Calculated properties

## Ni₁₂Fe₃Nb (space group P4/mmm, No. 123)
r2SCAN meta-GGA results
remark: the magnetic order is undecided
highest magnetic moment on any atom: 3.26 Bohr magnetons
spontaneous magnetization: 0.00 T
magnitude of the spin polarization at the Fermi level: 0.00 %
FM stabilisation energy against the most favourable competing order: -1 meV per magnetic atom

## AgCrGe₂ (space group Amm2, No. 38)
r2SCAN meta-GGA results
highest magnetic moment on any atom: 3.36 Bohr magnetons
spontaneous magnetization: 0.01 T
magnitude of the spin polarization at the Fermi level: 5 %

## Cr₂La₂B₃ (space group R3̄m, No. 166)
r2SCAN meta-GGA results
highest magnetic moment on any atom: 2.98 Bohr magnetons
spontaneous magnetization: 0.00 T
magnitude of the spin polarization at the Fermi level: 0.00 %
FM stabilisation energy against the most favourable competing order: -346 meV per magnetic atom

## Mo₂Cr₂Te₅ (space group P1̄, No. 2)
r2SCAN+rVV10 results
remark: the magnetic order is undecided
highest magnetic moment on any atom: 3.50 Bohr magnetons
spontaneous magnetization: 0.35 T
magnitude of the spin polarization at the Fermi level: 35 %
FM stabilisation energy against the most favourable competing order: 1 meV per magnetic atom

## BeCo₂Fe (space group P4/mmm, No. 123)
r2SCAN meta-GGA results
highest magnetic moment on any atom: 2.95 Bohr magnetons
spontaneous magnetization: 0.00 T
magnitude of the spin polarization at the Fermi level: 0.00 %
FM stabilisation energy against the most favourable competing order: -7 meV per magnetic atom

## FeCl2 (space group I-42d)
r2SCAN+U+rVV10 results
highest magnetic moment on any atom: 3.49 Bohr magnetons
spontaneous magnetization: 0.00 T
FM stabilisation energy against the most favourable competing order: -27.4 meV per magnetic atom
experimental value: FeCl2 (hexagonal, R-3m): ordered moment 4.4 μB (for Fe, neutron diffraction); FeCl2 (phase not stated): saturation magnetisation 0.758 T (single crystal, along c, 1.3 K, field-induced saturation of a metamagnet)

## Y5B (space group P2/c)
r2SCAN meta-GGA results
remark: the magnetic order is undecided
highest magnetic moment on any atom: 0.36 Bohr magnetons
spontaneous magnetization: 0.00 T
magnitude of the spin polarization at the Fermi level: 0.00 %
FM stabilisation energy against the most favourable competing order: -6 meV per magnetic atom

## Nb2VO5 (space group C2/m)
r2SCAN+U results
highest magnetic moment on any atom: 1.85 Bohr magnetons
spontaneous magnetization: 0.00 T
FM stabilisation energy against the most favourable competing order: -4 meV per magnetic atom

## LaSi (space group Cmcm)
r2SCAN+rVV10 results
highest magnetic moment on any atom: 0.16 Bohr magnetons
spontaneous magnetization: 0.00 T
magnitude of the spin polarization at the Fermi level: 0.00 %
FM stabilisation energy against the most favourable competing order: -14 meV per magnetic atom

## MnBiPbO₄ (space group Pc, No. 7)
r2SCAN+U results
highest magnetic moment on any atom: 3.38 Bohr magnetons
spontaneous magnetization: 0.41 T
FM stabilisation energy against the most favourable competing order: 3 meV per magnetic atom

## FeCu₁₆La₇O₃₂ (space group C2, No. 5)
r2SCANh results
remark: the magnetic order is undecided
highest magnetic moment on any atom: 4.01 Bohr magnetons
spontaneous magnetization: 0.05 T
FM stabilisation energy against the most favourable competing order: -24 meV per magnetic atom

## CuCo₈Zr₃ (space group R3̄m, No. 166)
r2SCAN meta-GGA results
remark: the magnetic order is undecided
highest magnetic moment on any atom: 1.62 Bohr magnetons
spontaneous magnetization: 0.00 T
magnitude of the spin polarization at the Fermi level: 0.00 %
FM stabilisation energy against the most favourable competing order: -1 meV per magnetic atom

## Cr₃V₇B₁₆ (space group Pmm2, No. 25)
r2SCAN meta-GGA results
highest magnetic moment on any atom: 1.20 Bohr magnetons
spontaneous magnetization: 0.00 T
magnitude of the spin polarization at the Fermi level: 0.00 %
FM stabilisation energy against the most favourable competing order: -57 meV per magnetic atom

## distrontium iridium tetroxide (Sr₂IrO₄) (space group I4/mmm, No. 139)
r2SCAN meta-GGA results
remark: the magnetic order is undecided
highest magnetic moment on any atom: 0.42 Bohr magnetons
spontaneous magnetization: 0.11 T
magnitude of the spin polarization at the Fermi level: 64 %
FM stabilisation energy against the most favourable competing order: 0.0 meV per magnetic atom
experimental value: Sr2IrO4 (I41/acd): saturation moment per atom 0.0071 μB (polycrystal, 5 K, weak ferromagnet, moment at 70 kOe, vibrating sample magnetometer); Sr2IrO4 (tetragonal layered perovskite, I41/acd): ordered moment 0.36 μB (single crystal, for Ir, single-crystal neutron scattering)

## Nb₂La₃Ge₂ (space group P4/nmm, No. 129)
r2SCAN meta-GGA results
remark: the magnetic order is undecided
highest magnetic moment on any atom: 0.23 Bohr magnetons
spontaneous magnetization: 0.08 T
magnitude of the spin polarization at the Fermi level: 35 %
FM stabilisation energy against the most favourable competing order: 0.0 meV per magnetic atom

## HfMn3Pd12 (space group Im-3m)
r2SCAN meta-GGA results
highest magnetic moment on any atom: 4.19 Bohr magnetons
spontaneous magnetization: 0.67 T
magnitude of the spin polarization at the Fermi level: 21 %
FM stabilisation energy against the most favourable competing order: 15.3 meV per magnetic atom

## SrNbWTe5 (space group P1)
r2SCAN meta-GGA results
remark: the magnetic order is undecided
highest magnetic moment on any atom: 0.63 Bohr magnetons
spontaneous magnetization: 0.00 T
magnitude of the spin polarization at the Fermi level: 0.00 %
FM stabilisation energy against the most favourable competing order: -2 meV per magnetic atom

## Pd₁₅MnS₁₆ (space group C2/m, No. 12)
r2SCAN meta-GGA results
remark: the magnetic order is undecided
highest magnetic moment on any atom: 3.78 Bohr magnetons
spontaneous magnetization: 0.09 T
magnitude of the spin polarization at the Fermi level: 5 %
FM stabilisation energy against the most favourable competing order: 2 meV per magnetic atom

## Fe₆Ba₂O₁₁ (space group P321, No. 150)
r2SCAN+U results
highest magnetic moment on any atom: 3.65 Bohr magnetons
spontaneous magnetization: 0.00 T
FM stabilisation energy against the most favourable competing order: -274 meV per magnetic atom

## ε-iron monosilicide
r2SCAN meta-GGA results
remark: the magnetic order is undecided
highest magnetic moment on any atom: 1.50 Bohr magnetons
spontaneous magnetization: 0.00 T
magnitude of the spin polarization at the Fermi level: 0.00 %
FM stabilisation energy against the most favourable competing order: -1.9 meV per magnetic atom
experimental value: FeSi (phase not stated): saturation moment per atom 0.1 μB (5 K, disordered alloy, per Fe atom, magnetisation measurements)

## LaPr3Co8Sb8 (space group P4/mmm)
r2SCAN meta-GGA results
remark: 4f moments left out; the magnetic order is undecided
highest magnetic moment on any atom: 1.09 Bohr magnetons
spontaneous magnetization: 0.00 T
magnitude of the spin polarization at the Fermi level: 0.00 %
FM stabilisation energy against the most favourable competing order: -5 meV per magnetic atom

## Cr₂LiTe₄ (space group Fd3̄m, No. 227)
r2SCAN meta-GGA results
highest magnetic moment on any atom: 3.13 Bohr magnetons
spontaneous magnetization: 0.34 T
magnitude of the spin polarization at the Fermi level: 27 %
FM stabilisation energy against the most favourable competing order: 33.5 meV per magnetic atom

## AlNi₄S₄ (space group P4̄3m, No. 215)
r2SCAN meta-GGA results
highest magnetic moment on any atom: 0.89 Bohr magnetons
spontaneous magnetization: 0.34 T
magnitude of the spin polarization at the Fermi level: 4 %
FM stabilisation energy against the most favourable competing order: 17.6 meV per magnetic atom

## Ta₂HfN₅ (space group Cmcm, No. 63)
r2SCAN meta-GGA results
remark: the magnetic order is undecided
highest magnetic moment on any atom: 0.20 Bohr magnetons
spontaneous magnetization: 0.09 T
magnitude of the spin polarization at the Fermi level: 61 %
FM stabilisation energy against the most favourable competing order: 3 meV per magnetic atom